Electron affinity
- strontium (Sr): 5.0 kJ/mol
- rhenium (Re): 5.8 kJ/mol
- magnesium (Mg): no stable anion
- barium (Ba): 14 kJ/mol
- phosphorus (P): 72 kJ/mol
- silicon (Si): 134 kJ/mol
- rhodium (Rh): 110 kJ/mol
- thorium (Th): 59 kJ/mol
- tungsten (W): 79 kJ/mol
- molybdenum (Mo): 72 kJ/mol